Computed values

At the HSE06 level, AlIn5P5Sb (Pmm2) shows a computed band gap of 0.97 eV.
Measurements on unstrained CoGa (Pm-3m) find a volume of 11.92 Å³/atom (diffraction). According to LAK, B2 CoGa (Pm-3m) (+2% biaxial strain in the (111) plane) has a mean atomic volume of 12.3 Å³/atom.
According to r2SCAN, the (1 0 0) facet of xenotime YbPO4 (top layer O, then YbPO2) has a directionally averaged tensile surface stress of 1.3 N/m.
According to r²SCAN+rVV10, Sn2LaSb (P4/mmm) has a 11 component of the elastic stiffness tensor in Voigt notation of 87.0 GPa, a 12 component of the elastic stiffness tensor in Voigt notation of 58.2 GPa, a 13 component of the elastic stiffness tensor in Voigt notation of 49.3 GPa, a 33 component of the elastic stiffness tensor in Voigt notation of 69.1 GPa, a 44 component of the elastic stiffness tensor in Voigt notation of 25.1 GPa and a 66 component of the elastic stiffness tensor in Voigt notation of 47.7 GPa.
At the AM05 level, Cu12Al3Li (Im-3m) (remark: doubtful: it includes the strain energy of another functional's geometry) shows a formation energy per atom of -0.14 eV per atom.
At the HSE06 level, a Be vacancy defect in BeCN2 (I-4m2) (remark: further charges may be stable) shows a (2-/-) thermodynamic transition level above the valence band edge of 1.65 eV and a (2-/-) thermodynamic transition level below the conduction band edge of 3.36 eV.
At the r²SCAN+rVV10 level, ZnHg2Cd2S5 (I-4m2) (ε_biax = -1.5% in the (001) plane) shows an energy difference ΔE with respect to the unstrained lattice of 1.685 meV atom⁻¹ and a mean biaxial stress (tension positive) of -0.763 GPa.
According to r2SCAN, Pt4HfYSi2 (Amm2) has an unscreened free-carrier plasma energy ħω_p of 3.26 eV, a minimum principal-axis bare plasma energy ħω_p,min of 2.13 eV, an energy of the lowest plasmon mode of 18.02 eV, a solar-weighted absorptance of an optically thick sample of 52 %, a luminous transmittance T_lum for a 10 nm thin film of 21 % and a width of the photon-energy range with hyperbolic dispersion of 0.00 eV.
At the LDA level, the (10-10) facet of Ga2Cu3Sc (P6_3/mmc) (10.7 Å thick) shows a computed band gap of 0.00 eV.
According to r²SCAN with HSE06 band edges, SiGe (001) contacted by ZrN (remark: this method failed a lab check: a barrier's change between two nitrides or other such compounds on Si or Ge) has an n-type barrier height of 0.688 eV and a p-type barrier height of 0.346 eV.
At the r²SCAN+rVV10 level, AuFr5H4 (Immm) shows an energy above hull (E_hull) of 40 meV atom⁻¹, a density of 6.03 g/cm3 and a ΔEf with SOC of -0.193 eV per atom.
At the r²SCAN+rVV10 level, C22H18CdN8O8 (P-1) shows a me* at 2° from [110] of 6.2 mₑ, a me* at 12° from [1−10] of 8.4 mₑ and an effective mass mn* for electrons 10° away from the c axis of 27 mₑ.
At the HISS level, PtCoMg2Sb2 (P-4m2) shows a mean atomic volume of 19.1 Å³/atom.
According to PBEsol, the (1 1 0) facet of L21 InAu2Ho (9.8 Å thick) has a surface energy σ of 0.96 J m⁻².
According to r²SCAN+rVV10, the 119Sn Mössbauer spectrum of cubic SnK2Cl6 (Fm-3m) has a Sn Mössbauer isomer shift with respect to CaSnO3 or SnO2 of 0.65 mm/s and a quadrupolar splitting for Sn of 0.00 mm/s.
At the HSE06 with spin–orbit coupling level, holes in GaAs (P4_2/mnm) shows a (PF/τ)_max (300 K, abs(S) ≥ 100 μV/K) of 4.3 ×10¹⁰ W/(m K² s), a (PF/τ)_max (600 K, abs(S) ≥ 100 μV/K) of 14 ×10¹⁰ W/(m K² s) and a (PF/τ)_max (900 K, abs(S) ≥ 100 μV/K) of 37 ×10¹⁰ W/(m K² s).
At the r2SCAN level, Ta on Hf's site in HfZrO4 (Pc) (an ordered alloy) (remark: some electrons of Ta_Hf(-3) may be the host's own) shows a metastable (3-/2-) thermodynamic transition level above the valence band edge of 4.26 eV.
At the r2SCAN level, Ta2Ir2Au (P4/mbm) shows an interband contribution to ε2 at 3 eV of 19 and an interband contribution to ε2 at 5 eV of 15.
At the HSE06 level, In on Cd's site in Cd2ZnS3 (Imm2) shows a (0/+) thermodynamic transition level above the valence band edge of 2.34 eV and a donor ionization energy (0/+) of 0.03 eV.
According to HSE12, Rh7Au (Fm-3m) has an electronic density of states near the Fermi level (within about 0.2 eV) of 0.909 states/eV per atom, a G_VRH of 120.2 GPa, a Young's modulus E in the Hill approximation of 314.0 GPa, an elastic stiffness c11 of 407.8 GPa, an elastic stiffness c12 of 200.5 GPa and an elastic stiffness c44 of 132.7 GPa.
At the r2SCAN level, CuNdSrSe2S (Cmcm) shows an electron DOS effective mass of 0.65 mₑ, an effective DOS Nc (T = 300 K) of 1.3e+19 per cm³, an energy separation to the next conduction band of 0.39 eV, an effective mass of a hole (m*h) of 1.1 mₑ, a hole DOS mass mdh of 1.5 mₑ and a Nv at room temperature of 4.6e+19 per cm³.
According to HSE06 with spin–orbit coupling, electrons in ScNbPt2Sn2 (Pmn21) has a maximum PF/τ at room temperature of 7.6 ×10¹⁰ W/(m K² s), a maximum PF/τ at 600 K of 25 ×10¹⁰ W/(m K² s) and a maximum PF/τ at 900 K of 43 ×10¹⁰ W/(m K² s).
According to r2SCAN, TiNb3Ga2C2 (P3m1) has a NN Ti–C separation of 2.11 Å, a NN Nb–C separation of 2.18 Å, a NN Ti–Ga separation of 2.80 Å and a NN Nb–Ga separation of 2.83 Å.
At the HSE06 level, F-site S in W2Ag3Na3O6F6 (R-3) (remark: further charges may be stable) shows an acceptor ionization energy (-/0) of 1.45 eV and a (-/0) thermodynamic transition level below the conduction band edge of 2.57 eV.